Crystal, Symmetry, System, Theory, Result, observed
Zr2TiS2Se4, P3m1, -2% biaxial strain in the (0001) plane, LDA, density of electronic states g(E) within roughly 0.2 eV on either side of the Fermi level 0.203 states/eV per atom, -
ilmenite-type ZnSiO3, R-3, -, WC, volume 9.0 A^3/atom, ZnSiO3 (C2/c): volume 11.05 Å³/atom (diffraction)
Ni12IrCu3, P4/mmm, -, r2SCAN, magnitude of the spin contribution to the iridium magnetic moment in the presence of SOC 0.73 Bohr magnetons; net μ_spin (SOC) 8.50 μB per formula unit, -
C14 Ta15 (130) surface, Immm, -, r2SCAN, surface energy per unit area 1.74 J/m2, -
Mg5WRh6, Immm, -, r2SCAN, rigidity modulus 77.0 GPa; Young's modulus 196 GPa; Poisson's ratio ν 0.27; mass density 8.65 g/cm³; bulk modulus (K) 145 GPa; universal anisotropic index 0.12, -
Cu2 Hg1 S1 Si1 Te3 (010) surface, Cm, "outermost layer CuTe, subsurface HgSiTeS, from the bulk band edges", r2SCAN+rVV10, surface ionization potential 5.11 eV, -
Hf1 Mo1 O4 (010) surface, C2/m, "outermost layer O, subsurface HfMoO2, from the bulk band edges", r2SCAN+U, surface electron affinity χ 4.97 eV, -
PdAu2Zn3, P4/mmm, -, r2SCAN, calculated energy gap including spin-orbit interaction 0.00 eV, -
Br5 In1 Tl4 (100) surface, I4/m, 10.3-Å-thick slab, vdW-DF3-opt1, surface ionization potential 5.49 eV, -
Ag3 Ca2 Zn5, P-4m2, -, r2SCAN, ΔEf -0.20 eV/atom, -
Fe1 O4 Ta1 (011) surface, P2/c, "outermost layer O, subsurface Fe, from the bulk band edges", r2SCAN+U, surface ionization potential 6.84 eV, -
Na2VBr4, Cmmm, -, r2SCAN with spin–orbit coupling, magnetic anisotropy energy density 0.015 MJ/m³; anisotropy energy E_ani 0.018 meV per magnetic atom; spin magnetization 0.18 T, -